PBEsol gives B2 AuZn (Pm-3m) (uniaxial [111] strain of +1%) a computed energy band gap of 0.00 eV. In experiments on unstrained AuZn (CsCl type, Pm-3m), the band gap is 0 eV (a metal, no gap).
r²SCAN predicts that trigonal MgZn2Te3 (P3m1) has a hole eff. mass (directional harmonic avg.) of 0.282 m0.
r²SCAN gives rhombohedral Na2EuScO4 (R-3m) a density ρ of 4.88 g/cm^3, an energy relative to competing phases of 63 meV atom⁻¹ and a crystal binding energy relative to isolated atoms of 5.25 eV atom⁻¹.
HSE06@PBE predicts that trigonal ordered In0.5Al0.5P (P3m1) (+0.8% (0001) biaxial strain) has a computed energy band gap of 2.23 eV. Measurements on In0.5Al0.5P (alloy, F-43m) find a smallest direct gap of 2.69 eV (film, 5 K).
PBE0@PBE gives rock-salt NaF a computed minimum direct band gap of 9.269 eV. Experiment gives NaF (Fm-3m) a band gap of 11.9 eV.
HSE06@PBE predicts that BN (F-43m) (+2% biaxial strain in the (001) plane) has a computed minimum direct band gap of 10.15 eV. When BN (hexagonal layered, P63/mmc) is measured, the smallest direct gap is 6.36 eV (film, 300 K, photocurrent excitation spectroscopy).
PBEsol predicts that trigonal ordered Hg0.5Zn0.5S (P3m1) has a hole eff. mass (directional harmonic avg.) of 0.171 m0, an isotropic shear modulus μ (Hill approximation) of 22.32 GPa, a Hill-averaged Young's modulus of 60.21 GPa, a C11 of 91.07 GPa and a C12 of 50.78 GPa.
r²SCAN gives CsNaSe (P4/nmm) a bulk elastic modulus of 20 GPa.
PBE, for the best-conducting or the mean polarisation predicts that half-Heusler LiAuSb (wavelength: 633, thickness: 10) has a lowest plasmon energy for the most conductive or the average polarisation of 2.28 eV.
optB86b-vdW predicts that tetragonal LaYSe4 (P4mm) has a ΔE_f of -1.73 eV atom⁻¹.
PBEsol predicts that rhombohedral ordered In0.5Al0.5N (R3m) has a hole eff. mass (directional harmonic avg.) of 0.332 m0, an isotropic shear modulus μ (Hill approximation) of 74.90 GPa, a Hill-averaged Young's modulus of 194.6 GPa, a C11 of 277.0 GPa and a C12 of 102.9 GPa.
PBE gives cubic IrSn2 (Fm-3m) a cell volume per atom of 22.2 Å³ per atom. Experimentally, it has a volume of 21.22 Å³/atom (diffraction).
PBEsol predicts that delafossite LaCuO2 (R-3m) has a cell volume per atom of 17.7 Å³ per atom. Experiment gives it a volume of 18.10 Å³/atom (diffraction).
r²SCAN predicts that C14 Laves phase MgZn2 has a magnetic moment of 0.00 μB per atom.
r²SCAN predicts that Nb2NiC2 (I4/mmm) has a shear modulus of 156 GPa and a modulus of elasticity in tension of 389 GPa.
r²SCAN+U predicts that NiMn2F6 (P2/m) has a ΔE_f of -2.68 eV atom⁻¹.
r²SCAN gives Sc2TiRh4Be (P4/mmm) (no spin) a shear modulus of 68 GPa and a modulus of elasticity in tension of 181 GPa.
LDA gives tetragonal In2Ni (I4/mcm) a min. optical phonon freq. at Γ (imag. as negative) of 90.95 cm⁻¹.
PET-OMAD-S (machine-learned potential) predicts that NaCl-type CsF (P = 1 GPa) has a cell volume per atom of 25.3 Å³ per atom. Measurements on CsF (Fm-3m) at ambient pressure find a volume of 27.11 Å³/atom (diffraction).
r²SCAN with the coupling to phonons gives tetragonal HfZrCu (I4mm) a r2SCAN Sommerfeld coefficient of 4.84 mJ/(mol K²).
PBE predicts that monoclinic BaLaON (P21/c) has a magnetic moment of 0.00 μB per atom.
LAK predicts that SnW3O8 (Immm) has a D(E) averaged from about 0.4 eV below to about 0.4 eV above E_F of 0.428 states/eV per atom.
r²SCAN gives zinc-blende AlAs (F-43m) a cell volume per atom of 22.9 Å³ per atom. Experimentally, it has a volume of 22.67 Å³/atom (diffraction).
PET-MAD-S 1.6 (machine-learned potential) predicts that beta-Sn (I41/amd) (P = 3 GPa) has a min. optical phonon freq. at Γ (imag. as negative) of 40.20 cm⁻¹.